r2SCAN meta-GGA gives rhombohedral potassium iodate [R3m] an ion-clamped dielectric constant of 3.41, a frequency of the softest optical mode at the Brillouin-zone center of 86 cm⁻¹ and a maximum phonon frequency ω_max at Γ (with NAC) of 807 cm⁻¹. r2SCAN meta-GGA gives N2SiSr [Pna2_1] a ΔHf of -1.32 eV per atom. DFT (PBEsol) gives antiperovskite Fe3GaN [Pm-3m] a net magnetization of 1.01 μB/atom. r2SCAN meta-GGA predicts that CaS4Tl2Zr [C2/c] has a net magnetization of 0.00 μB/atom. DFT (PBEsol) gives Ag9Au2Sb [C2/m] a ΔHf of 0.01 eV per atom. SCAN gives clausthalite (lead selenide) a V/N of 29.1 Å3/atom. Experiment gives it a volume of 28.71 Å³/atom (diffraction). DFT (PBE) gives F5Li [R3m] a ΔHf of -0.97 eV per atom. DFT (PBEsol) predicts that In3Zr [I4/mmm] has a 300 K nanowire resistivity for a square cross section 8 nm on a side of 33.8 μΩ·cm. r²SCAN+U gives CoHfO3 [R-3] a ΔHf of -2.75 eV per atom. DFT-LDA gives AlB2N2P [P3m1] a ΔHf of -0.83 eV per atom. GLLB-SC predicts that MgCN2 (magnesium cyanamide) [R-3m] (biaxially strained by +2.4% in the (0001) plane) has a hole effective mass mh* harmonically averaged over directions of 1.381 m_e. DFT (PBE) predicts that a 2D slab of Ga6S5Se has a ΔE_mix vs. isostructural 2D GaSe and 2D GaS of 2.182 meV atom⁻¹. r2SCAN meta-GGA predicts that BLu3Pb [Pm-3m] has a density of 10.60 g/cm3, a ΔE vs. competing phases of 5 meV atom⁻¹, an E_coh of 4.94 eV per atom and a DOS at EF of 0.23 per eV per atom. r²SCAN+rVV10 predicts that KNaO [P4/nmm] has a density of 2.72 g/cm3, a ΔE vs. competing phases of -5 meV atom⁻¹ and an E_coh of 2.94 eV per atom. HSE06 hybrid DFT predicts that BaAl2H8 (barium tetrahydroaluminate) [R-3m] has a theoretical direct gap Eg^dir of 5.18 eV. DFT (PBE) predicts that KPdRbTe2 [Cmc2_1] has a density of 4.32 g/cm3, a ΔE vs. competing phases of 31 meV atom⁻¹ and an E_coh of 2.82 eV per atom. r2SCAN meta-GGA gives LaPt2B2C [I4/mmm] a V/N of 13.5 Å3/atom. r²SCAN+rVV10 gives La3SbSe3 [Cc] a theoretical E_gap of 1.05 eV. HSE06 hybrid DFT gives S2TeTm2 [Immm] (remark: 4f levels left out) a theoretical direct gap Eg^dir of 2.87 eV. HSE06 hybrid DFT predicts that PbAu2O4 [I41/a] has a theoretical direct gap Eg^dir of 2.11 eV. r²SCAN+rVV10 gives FLiMo2S4 [P3m1] a V/N of 16.1 Å3/atom. r²SCAN+rVV10 predicts that Sc2CF2 [R-3m] has a theoretical direct gap Eg^dir of 1.50 eV. r²SCAN, of the electrons alone predicts that InOBr (indium oxybromide) [Pmmn] has an optical anisotropy Δn of 0.205 and an optical index n of 1.962. DFT (PBEsol) predicts that Au (gold) (biaxially strained by -1.5% in the (110) plane) (remark: doubtful) has a strain energy per atom of -0.390 meV atom⁻¹. DFT (PBEsol) gives AlBAs2 [R3m] (-2.25% biaxial strain in the (0001) plane) an elastic modulus C44 of 46.10 GPa, a strain energy per atom of 11.74 meV atom⁻¹, an average in-plane stress (σxx + σyy)/2 (tensile > 0) of -4.681 GPa, a Poisson's ratio from the Hill-averaged bulk and shear moduli of 0.264, a polycrystalline P-wave velocity of 6.302 km s⁻¹ and a transverse acoustic velocity vT in polycrystalline form of 3.567 km s⁻¹. DFT (PBE) predicts that Mo2N3V [P-6m2] has a V/N of 9.8 Å3/atom. PET-OMAD-S (machine-learned potential) gives Sr2CaNSb [P4/mmm] (remark: doubtful: the cell and its end members may not have kept one structure) an enthalpy of mixing ΔH_mix from the Pm-3m end members Ca3NSb and Sr3NSb of 13.86 meV atom⁻¹. r2SCAN meta-GGA gives Na3AlF6 (sodium aluminum fluoride) [Fm-3m] a density of 2.87 g/cm3, a ΔE vs. competing phases of 68 meV atom⁻¹ and an E_coh of 4.54 eV per atom. Experimentally, Na3AlF6 (Fm-3m) has a density of 2.77 g/cm³ (cubic, high-temperature cubic form, X-ray). r2SCAN meta-GGA gives In2LiTi3 [P4/mmm] a ΔHf of -0.17 eV per atom. r2SCAN meta-GGA gives WAlSi [P3212] a density of 9.34 g/cm3, a ΔE vs. competing phases of -6 meV atom⁻¹, an E_coh of 5.66 eV per atom and a DOS at EF of 0.49 per eV per atom. DFT (PBEsol) predicts that CHf2N [P4/mmm] has a unit cell dimension a of 3.217 Å and a c-axis length of 4.547 Å. r2SCAN meta-GGA gives In2MgS2Se2 [R-3m] a net magnetization of 0.00 μB/atom.